Simulation summary

* K3NiPd2O6 (C2/m): r2SCAN+U O 2p electron count per atom (filled states) 5.0, mean energy of the filled oxygen 2p states measured from the valence band edge -4.08 eV
* TiSb3(PO4)6 (R3): HSE06 maximum absolute site-projected moment within Sb spheres 0.20 Bohr magnetons
* ScTaO4 (Pnc2), holes: HSE06 + spin-orbit coupling (S²σ/τ)_max at room temperature 18 ×10¹⁰ W/(m K² s), (S²σ/τ)_max at T = 600 K 31 ×10¹⁰ W/(m K² s), (S²σ/τ)_max at T = 900 K 35 ×10¹⁰ W/(m K² s)
* Y2MgTe4 (C2/m): r2SCAN+rVV10 mean on-site interatomic force constant (IFC) for Y 106 N/m, mean on-site interatomic force constant (IFC) for Mg 49 N/m, mean on-site interatomic force constant (IFC) for Te 84 N/m
* TaRhAu2 (Pmma): r²SCAN Ta 5d electron count per atom (filled states) 3.8, centroid of the occupied Ta 5d PDOS (EF = 0) -3.21 eV, Rh 4d electron count per atom (filled states) 8.2, centroid of the occupied Rh 4d PDOS (EF = 0) -3.17 eV, Au 5d electron count per atom (filled states) 9.7, centroid of the occupied Au 5d PDOS (EF = 0) -4.82 eV
* Cr5As (C2/m): r²SCAN Cr 3d electron count per atom (filled states) 5.0, centroid of the occupied Cr 3d PDOS (EF = 0) -2.38 eV, As 4s electron count per atom (filled states) 1.6, centroid of the occupied As 4s PDOS (EF = 0) -12.10 eV, As 4p electron count per atom (filled states) 3.8, centroid of the occupied As 4p PDOS (EF = 0) -4.84 eV
* α-aluminium oxide (R-3c), complex formed by a Ca atom occupying an Al lattice site and a vacant O site: HSE06 total magnetisation (charge state +2) 1 Bohr magnetons, total magnetisation (charge state +1) 0 Bohr magnetons, total magnetisation (charge state 0) 1 Bohr magnetons, total magnetisation (charge state -1) 0 Bohr magnetons
* amorphous Hf17.3Zr12.6Al4.1O66: r2SCAN with HSE06's shift (remark: a learned potential made the glass) theoretical E_Tauc 5.313 eV, n(633 nm) 2.110
* CuRuF6 (P-1): PBEsol+U highest infrared-active longitudinal optical mode frequency 695 1/cm
* CoPdPt6Ni6 (Cm): MACE-MPA-0 (machine-learned potential) (remark: without LO-TO splitting) ω_max(Γ) 263 1/cm
* TiVTc2 (P4/mmm): isotropic Eliashberg theory in r2SCAN r2SCAN superconducting transition temperature from isotropic Eliashberg theory including any spin-orbit correction 0.2 K
* Y3MgSn2 (Pmn21): r²SCAN largest atomic magnetic moment 0.29 Bohr magnetons, saturation magnetization 0.15 T, absolute spin polarisation at the Fermi level 0.00 %, ferromagnetic stabilization energy relative to the lowest competing magnetic order 12 meV per magnetic atom
* La4AuGeO (Cmcm): r²SCAN hyperbolic window width 0.00 eV, mean interband ε″ (800–2500 nm) 31
* tantalum diboride (TaB2) (I41/amd): r²SCAN volume 9.1 Å^3/atom [lab value: TaB2 (P6/mmm): volume 8.90 Å³/atom (diffraction)]
* YAu2Zn (R-3m): r²SCAN hyperbolic window width 0.00 eV, mean interband ε″ (800–2500 nm) 21
* NaTlO2 (R-3m): the RPA on the volume (on PBEsol's orbitals) RPA equilibrium volume 13.44 Å^3/atom
* BaSrAg2Se2F2 (P4mm), at 300 K: r²SCAN cutoff frequency for 50% of the phonon heat transport 50 1/cm, cutoff frequency for 90% of the phonon heat transport 246 1/cm
* Zn3BeS4 (R3m), at 300 K: r²SCAN phonon frequency at 50% of cumulative κ_lat (grain size 100 nm) 79 1/cm, phonon frequency at 90% of cumulative κ_lat (grain size 100 nm) 169 1/cm
* La3Al2O7 (I4/mmm): r²SCAN volume 12.0 Å^3/atom
* In3GaP4 (I-42m), (102) surface: r²SCAN (remark: on (102), C next to In, H to P) DFT-r2SCAN reaction barrier for CH4 dissociation starting from the free molecule and clean surface 1.582 eV, energy barrier for CH4 dissociation from the molecularly adsorbed state (r²SCAN) 1.70 eV, CH4 dissociation TS energy (r2SCAN) 1.58 eV, E_ads(dissociated CH4, adjacent fragments, r2SCAN) 0.23 eV
* SrBi5O9 (P1): r2SCAN+rVV10 Fermi-level density of states 0.044 per eV per atom
* Pd8Ge2As (Immm): r²SCAN volume-normalized absorption cross section of a small nanosphere in water (400–700 nm) 18 μm²/μm³, volume-normalized absorption cross section of a small nanosphere in water (700–1350 nm) 4.2 μm²/μm³
* La3Zn4Ge4 (C2/m): r²SCAN La 5d electron count per atom (filled states) 2.4, centroid of the occupied La 5d PDOS (EF = 0) -2.36 eV, La 4f electron count per atom (filled states) 0.2, centroid of the occupied La 4f PDOS (EF = 0) -1.79 eV, Zn 3d electron count per atom (filled states) 9.9, centroid of the occupied Zn 3d PDOS (EF = 0) -7.75 eV
* α-caesium bifluoride, free carriers (electrons): r2SCAN + spin-orbit coupling (S²σ/τ)_max at room temperature 3.1 ×10¹⁰ W/(m K² s), (S²σ/τ)_max at T = 600 K 8.5 ×10¹⁰ W/(m K² s), (S²σ/τ)_max at T = 900 K 15 ×10¹⁰ W/(m K² s)
* La2Fe2S5 (Cmc21): HSE06 theoretical direct band gap 2.00 eV
* CsTcF6 (R-3m): r²SCAN magnitude of the Tc quadrupole coupling constant 60.3 MHz, highest-frequency Tc NQR line 9.99 MHz, zz component of the F electric-field-gradient tensor in its principal axis system 9.81 ×10²¹ V/m², ηQ(F) 0.60
* SrCuCrS3 (P21/m), at 600 K: r²SCAN cutoff frequency for 50% of the phonon heat transport 45 1/cm, cutoff frequency for 90% of the phonon heat transport 169 1/cm
* YB2C (P42/mbc): r²SCAN elastic stiffness C11 477 GPa, elastic stiffness C12 99.4 GPa, elastic stiffness C13 61.8 GPa, elastic stiffness C33 305 GPa, elastic stiffness C44 120 GPa, elastic stiffness C66 170 GPa
* TaMo4C (P4/nmm): r²SCAN formation energy from the elements -0.23 eV/atom
* SnV6O8F6 (C2/m): r²SCAN shear modulus G 37 GPa, tensile modulus 100 GPa
* chalcopyrite BeSnAs2, Er atom occupying a Sn lattice site, in the growth that favours it most: r2SCAN with HSE06 band edges formation energy with the Fermi level at midgap 1.76 eV
* MnSn2SbS5 (Cmc21): r2SCAN+rVV10 formation energy from the elements -0.48 eV/atom